Simulation summary

Within r²SCAN, Ni3P-type Ta<sub>3</sub>Ge is found to have a rate of change of the top mode's frequency with pressure of 2.0 cm-1/GPa, a −d ln ω<sub>max</sub>/d ln V of 1.54, a minimum of −∂ln ω<sub>i</sub>/∂ln V over modes with ω<sub>i</sub> ≥ 50 cm-1 of 0.6 and a K<sub>0</sub> of 211 GPa. CuCN<sub>2</sub> (space group Cmcm) was studied in r2SCAN+rVV10, where its rate of change of the top mode's frequency with pressure equals 4.0 cm-1/GPa, its −d ln ω<sub>max</sub>/d ln V equals 0.10, its minimum of −∂ln ω<sub>i</sub>/∂ln V over modes with ω<sub>i</sub> ≥ 50 cm-1 equals -1.9 and its K<sub>0</sub> equals 54 GPa. auricupride (Cu<sub>3</sub>Au) was studied in r²SCAN, where its rate of change of the top mode's frequency with pressure equals 3.5 cm-1/GPa, its −d ln ω<sub>max</sub>/d ln V equals 2.59, its minimum of −∂ln ω<sub>i</sub>/∂ln V over modes with ω<sub>i</sub> ≥ 50 cm-1 equals 2.3 and its K<sub>0</sub> equals 161 GPa. As measured, it has a bulk modulus of 152 GPa. Within r²SCAN, PrPt<sub>3</sub>B (space group P4mm) is found to have a rate of change of the top mode's frequency with pressure of 5.1 cm-1/GPa, a −d ln ω<sub>max</sub>/d ln V of 1.67, a minimum of −∂ln ω<sub>i</sub>/∂ln V over modes with ω<sub>i</sub> ≥ 50 cm-1 of 1.6 and a K<sub>0</sub> of 182 GPa. Within r²SCAN, Bi<sub>3</sub>(TeO<sub>6</sub>)(BO<sub>3</sub>) (space group P6<sub>3</sub>) is found to have a rate of change of the top mode's frequency with pressure of 6.5 cm-1/GPa, a −d ln ω<sub>max</sub>/d ln V of 0.36 and a K<sub>0</sub> of 70 GPa.